Simulation summary

At the DD-RSH-CAM level, W on Ta's site in Li8TaNb7O24 in R3 shows a transition level above valence band (+1/0) of 4.66 eV, a transition level below conduction band (+1/0) of 1.54 eV, a transition level above valence band (0/-1) of 4.85 eV and a transition level below conduction band (0/-1) of 1.35 eV. According to DFT-HSE06, Cu3Te6BrCl2 in P1 (on the lattice of Au3Te6BrCl2) has a theoretical band gap of 0.0 eV. According to r²SCAN with HSE06 band edges, N on Se's site in Li2ZnSnSe4 in Pc (site 2a at 0.12 0.18 0.5) (remark: further charges may be stable) has a zero phonon line (electron capture at charge 0) of 1.69 eV, a relaxation energy (electron capture at charge 0) of 0.46 eV, a mean phonon energy (electron capture at charge 0) of 35 meV, a lower bound on the Huang Rhys factor (electron capture at charge 0) of 13.1, a classical barrier to nonradiative capture (electron capture at charge 0) of 0.84 eV and an emission peak if radiative (electron capture at charge 0) of 1.24 eV. At the DFT-r2SCAN level, monoclinic Ge₂Ti₈V in C2/m shows a field gradient Vzz (V) of 3.93 ×10²¹ V/m², a field gradient's asymmetry (V) of 0.18, a quadrupole coupling size (V) of 4.94 MHz, a highest NQR line (V) of 1.05 MHz, a field gradient Vzz (Ge) of 4.47 ×10²¹ V/m² and a field gradient's asymmetry (Ge) of 0.31. At the r²SCAN+U level, tetragonal AlO₆SbV in P4₂nm (temp. 600 K) shows a frequency below which heat is carried in 100 nm grains (50%) of 122 cm-1 and a frequency below which heat is carried in 100 nm grains (90%) of 350 cm-1. According to DFT-PBEsol, rhombohedral Co₂In₂Ni in R3m (using the Co₂NiAl₂ cell parameters) has a lowest optical phonon at the zone centre (negative if imaginary) of 184.6 cm⁻¹. According to DFT-r2SCAN, K4Ti3S14 in C2/c has an energy above hull of 0.0 meV/atom, a cohesive energy of 3.96 eV/atom and a density of 2.44 g/cm³. According to DFT-r2SCAN, monoclinic CuMoO₄ in C2/m has a largest atomic moment of 0.66 μB, a magnetisation of 0.00 T and a lead of parallel spins over the best other order of -7 meV per magnetic atom. At the G0W0@r²SCAN level, rhombohedral Al₃As₃BeTe in R3m (start: r²SCAN) shows a least direct gap by G0W0 from r2SCAN of 2.97 eV and an excess of the least direct gap over the band gap by G0W0 from r2SCAN of 0.55 eV. According to DFT-r2SCAN, tetragonal IrPt in P4/nmm has a unscreened plasma energy of free electrons of 7.59 eV, a least unscreened plasma energy over polarisations of 6.65 eV, a plasmonic quality −ε1/ε2 at 633 nm of 0.98, a sunlight absorbed by an opaque piece of 19 %, a daylight through a 10 nm film of 12 % and a width of hyperbolic range of 0.00 eV. According to DFT-r2SCAN, orthorhombic Ru₃SiTi₂ in Cmmm has a reflectance (450 nm) of 58 %, a reflectance (550 nm) of 57 %, a reflectance (633 nm) of 55 % and a reflectance (650 nm) of 55 %. At the PET-OMat-S (machine-learned potential) level, tetragonal GaMgPt₂ in P4/mmm shows a lowest optical phonon at the zone centre (negative if imaginary) of 70.96 cm⁻¹. According to r²SCAN+rVV10, monoclinic C₉H₁₁NO₄S in P2₁ has a quadrupole coupling size (S) of 6.10 MHz and a highest NQR line (S) of 3.05 MHz. According to GW (G0W0@r²SCAN), monoclinic HfO₂ (shear strain of +2.25% between the [001] and [010] directions) has a theoretical smallest direct gap of 5.916 eV. Experimentally, unstrained HfO2 (monoclinic, P21/c) has a smallest direct gap of 5.61 eV (powder, 300 K, diffuse reflectance). According to HSE06+SOC, conduction electrons in tetragonal As₄CdGeIn₂ in I-42m has a Seebeck coefficient at 900 K (doping 1e+18 per cm³) of -212 μV/K and a Seebeck coefficient at 900 K (doping 1e+19 per cm³) of -103 μV/K. According to r²SCAN shifted to the HSE06 gap, monoclinic AgBi₂ClS₃ in P2₁/m has a theoretical onset above band gap of 0.57 eV, an onset of direct absorption at 10 per μm of 2.44 eV, a direct absorption at 589 nm of 1.9 per μm and an efficiency of an ideal solar cell 0.5 μm thick by direct absorption of 14.6 %. At the optB88-vdW level, CaSn2S5 in Pmmn shows a hole mass (harmonic mean over directions) of 0.777 m_e. At the DFT-r2SCAN level, spinel CdIn2O4 in Fd-3m (at 300 K) shows a median free path (heat carriers) of 170 nm, a median speed (heat carriers) of 2.5 km/s and a median lifetime (heat carriers) of 50 ps. According to r²SCAN with hybrid band edges, the a-Be₂Tm₂O₅/GaN interface (remark: a learned potential made the glass; 4f levels left out) has a hole barrier of 1.208 eV. At the DFT-r2SCAN level, the (110) surface of HoHg in Pm-3m (ending in HoHg over HoHg) shows an outer atoms move out from slab middle (Hg) of -0.07 Å and an outer atoms move out from slab middle (Ho) of -0.02 Å. At the DFT-HSE06 level, tetragonal AgHfMn in I4mm (remark: doubtful: it includes the strain energy of another functional's geometry) shows a formation energy of 0.1 eV per atom. At the r²SCAN+rVV10 level, Ba2CoIr in R3m shows an absorption of a small sphere in water (400 to 700 nm) of 17 μm²/μm³ and an absorption of a small sphere in water (700 to 1350 nm) of 6.9 μm²/μm³. According to r²SCAN+rVV10, a randomly mixed alloy of PbTe₀.₇₄₃Se₀.₂₅₇ in Fm-3m has a mixing energy of 11.1 meV/atom, an interaction parameter of 0.116 eV per shared site, a density of 8.16 g/cm³ and a volume above Vegard's law of 0.1 %. At the DFT-r2SCAN level, monoclinic P₃S₄Sc₈ in C2/m shows an elastic constant (C11) of 224 GPa, an elastic constant (C12) of 34.7 GPa, an elastic constant (C13) of 35.0 GPa, an elastic constant (C22) of 220 GPa, an elastic constant (C23) of 35.2 GPa and an elastic constant (C33) of 219 GPa. According to DFT-HSE06, the (120) facet of epsilon-Fe₂O₃ (outermost layer O (out of Fe₂O₄), subsurface a half-occupied layer of O, a half-occupied layer of Fe₂O₂, a half-occupied layer of Fe₄O₄, a half-occupied layer of Fe₂O₂, a half-occupied layer of O, Fe, Fe₂O₃ (out of Fe₂O₄) and O, from the bulk band edges) has a surface ionization energy of 7.8 eV. As measured, Fe2O3 (hematite (alpha, corundum type), R-3c) has a surface ionisation energy of 6.6 eV (film, photoelectron spectroscopy). According to r²SCAN+rVV10, cubic Rb₂PbCl₆(111) deposited on rhombohedral GeSb₂Te₄(0001) has a work of separation of 0.25 J/m², a shortest distance across of 3.69 Å and an interface dipole of 0.97 eV. At the DFT-r2SCAN level, CuZnTi(PO4)3 in R3c shows a largest spin moment within a sphere of 1.08 μB, a mean spin splitting in the top 1 eV of filled states of 0.009 eV, a mean spin splitting in the bottom 1 eV of empty states of 0.004 eV and a best other order less best altermagnet of 12 meV per magnetic atom. At the r²SCAN+rVV10 level, HgZnTe2 in Pmn21 shows an energy above hull of 18 meV/atom, a cohesive energy of 2.19 eV/atom, a density of 6.93 g/cm³ and a formation energy with spin-orbit coupling of -0.334 eV/atom. According to DFT-r2SCAN, rhombohedral N₈Sc₄TaZr₃ in R-3m has a field gradient Vzz (Zr) of -0.96 ×10²¹ V/m², a field gradient's asymmetry (Zr) of 0.19, a quadrupole coupling size (Zr) of 4.07 MHz, a highest NQR line (Zr) of 1.21 MHz, a field gradient Vzz (Ta) of -2.55 ×10²¹ V/m² and a field gradient's asymmetry (Ta) of 0.00. At the DFT-HSE06 level, rhombohedral Cl₆CsNa₂Tl in R3 shows a theoretical least direct gap of 3.41 eV, a theoretical band gap with spin-orbit coupling of 3.36 eV and a theoretical least direct gap with spin-orbit coupling of 3.37 eV. At the r²SCAN+rVV10 level, V_Ba⁰ in tetragonal Ba₂S₆U in P4₂/nmc (μ_Ba at the Ba-rich limit) shows a unrelaxed formation energy of 5.81 eV and a change of net moment of -2 μB. According to LAK, Sr4Mg4SnPb3 in Pm (remark: doubtful: it includes the strain energy of another functional's geometry) has a formation energy of -0.5 eV per atom.